- orthorhombic Cd1 Cu1 O4 V1 (space group Cmcm): r2SCAN volume per atom 12.5 Å3/atom; vs observed: volume 12.72 Å³/atom (diffraction)
- LiSc4Se5 (space group R-3m): r²SCAN+rVV10 volume per atom 20.2 Å3/atom